Benchmark for rock-salt RbBr

Entropy at 300 K
- calculated, PET-OMAD-S (machine-learned potential): 108.8 J/(K mol RbBr)
- calculated, PBE: 111.5 J/(K mol RbBr)
- calculated, PBEsol: 108.2 J/(K mol RbBr)
- calculated, LDA: 103 J/(K mol RbBr)
- lab: 108.3 J/(mol K) (standard entropy, 298.2 K, heat capacity integration)
- lab: 110 J/(mol K) (standard entropy, 298.15 K, evaluated compilation)
- lab: 109.96 J/(mol K) (standard entropy, 298 K)

Thermal expansion at 300 K
- calculated, PBE: 43.84 10⁻⁶/K
- calculated, PBEsol: 39.24 10⁻⁶/K
- calculated, LDA: 29.43 10⁻⁶/K
- calculated, a learned potential, quasi-harmonic to first order, on a structure that the potential relaxed and DFT didn't: 31.6 10⁻⁶/K
- calculated, PET-OMAD-S (machine-learned potential): 43.26 10⁻⁶/K
- lab: 38.3 10⁻⁶/K (298 K)
- lab: 38 10⁻⁶/K (NaCl type)
- lab: 36.98 10⁻⁶/K (rock-salt, single crystal, 270 K, interferometry)
- lab: 38.9 10⁻⁶/K (NaCl type)

Lattice constant a
- calculated, rVV10: 6.861 Å
- calculated, AM05: 6.976 Å
- calculated, MS2: 6.901 Å
- calculated, r2SCAN0: 6.91 Å
- calculated, LDA: 6.668 Å
- calculated, HSE06+D3: 6.788 Å
- calculated, r²SCAN: 6.927 Å
- calculated, PBEsol: 6.847 Å
- calculated, rev-vdW-DF2: 6.872 Å
- calculated, BEEF-vdW: 7.091 Å
- calculated, PBE: 7.019 Å
- calculated, r2SCAN+rVV10: 6.847 Å
- calculated, HSE06: 6.973 Å
- calculated, PBE0: 6.97 Å
- lab: 6.892 Å (NaCl type)
- lab: 6.89 Å (B1)

Heat capacity at 300 K
- calculated, PBE: 52.68 J/(K mol RbBr)
- calculated, a learned potential, quasi-harmonic to first order, at constant pressure, on a structure that the potential relaxed and DFT didn't: 51.4 J/(K mol RbBr)
- calculated, LDA: 51.2 J/(K mol RbBr)
- calculated, PBEsol: 52.2 J/(K mol RbBr)
- calculated, PET-OMAD-S (machine-learned potential): 52.6 J/(K mol RbBr)
- lab: 52.84 J/(mol K) (heat capacity, 298 K)
- lab: 52.8 J/(mol K) (heat capacity, 298.15 K)
- lab: 12.68 cal/(mol K) (heat capacity, 298 K)

Cohesive energy
- calculated, AFQMC, on the r2SCAN+rVV10 structure: 3.14 eV/atom
- calculated, r²SCAN: 3.03 eV/atom
- calculated, PBE: 2.85 eV/atom
- calculated, r2SCAN+rVV10: 3.14 eV/atom
- calculated, diffusion Monte Carlo, on the r2SCAN+rVV10 structure: 3.15 eV/atom
- lab: 3.12 eV per atom (NaCl structure)
- lab: 141.6 kcal/mol, or 3.07 eV per atom (298 K)
- lab: 3.05 eV per atom
- lab: 139.3 kcal/mol, or 3.02 eV per atom

C11
- calculated, revPBE: 19.3 GPa
- calculated, PBE0: 29.2 GPa
- calculated, r2SCAN+D3: 38.7 GPa
- calculated, vdW-DF3-opt2: 39.8 GPa
- calculated, RPBE: 19 GPa
- calculated, BEEF-vdW: 28.5 GPa
- calculated, r²SCAN: 34.4 GPa
- calculated, PBE: 27.1 GPa
- calculated, HSE06+D3: 41.6 GPa
- calculated, LDA: 46.1 GPa
- calculated, PBEsol: 33.53 GPa
- calculated, HSE06: 29.2 GPa
- calculated, optB86b-vdW: 38.5 GPa
- calculated, revTPSS: 27 GPa
- lab: 31.52 GPa (cubic, single crystal, 300 K)